GGA-PBEsol run on tetragonal Ni₈Si (space group I4/mmm) finished: E_form = -0.22 eV/atom
optB86b-vdW run on half-Heusler TiIrSb (space group F-43m) finished: E_form = -0.76 eV/atom
PET-OMAD-S (machine-learned potential) run on tetragonal ordered Ga₀.₈Al₀.₂As (space group I4̄m2) finished: E_form = -0.33 eV/atom
r²SCAN run on NdSm2Ta3O12 (space group C2/c) finished: E_form = -3.52 eV/atom
r²SCAN run on orthorhombic Y₂RhGe₃ (space group Pmm2) finished: E_form = -0.84 eV/atom
r²SCAN run on orthorhombic ordered Zr₁.₅Ti₀.₅Sb (space group Immm) finished: E_form = -0.75 eV/atom
r2SCAN+rVV10 run on rhombohedral K₂SrHgCl₆ (space group R3) finished: E_form = -2.01 eV/atom
r²SCAN run on tetragonal BaFeAsO (space group P4/nmm) finished: E_form = -1.24 eV/atom
r²SCAN run on tetragonal Au₆Si (space group P4/mmm) finished: E_form = 0.01 eV/atom
HSE run on monoclinic Sr₂SbAsO₆ (space group C2/m) finished: E_form = -2.00 eV/atom
BEEF-vdW, with its ensemble's spread run on B2 HfRh finished: E_form = -0.84 eV/atom; vs observed: formation enthalpy -192 kJ/mol, or -0.996 eV per atom
r²SCAN run on orthorhombic CaY₂Ag₃In₃ (space group Amm2) finished: E_form = -0.48 eV/atom
r²SCAN run on tetragonal La₃Ta₂N₆ (space group I4/mmm) finished: E_form = -1.65 eV/atom
r2SCAN+D3(BJ) run on triclinic V₂MoSe₆ (space group P1), P1 ordering finished: E_form = -0.72 eV/atom
r2SCAN+rVV10 run on Ba2GeSb2 (space group P21/c) finished: E_form = -0.98 eV/atom
r²SCAN run on cubic Zn₂Sb₂O₇ (space group Fd3̄m), spin-restricted finished: E_form = -1.47 eV/atom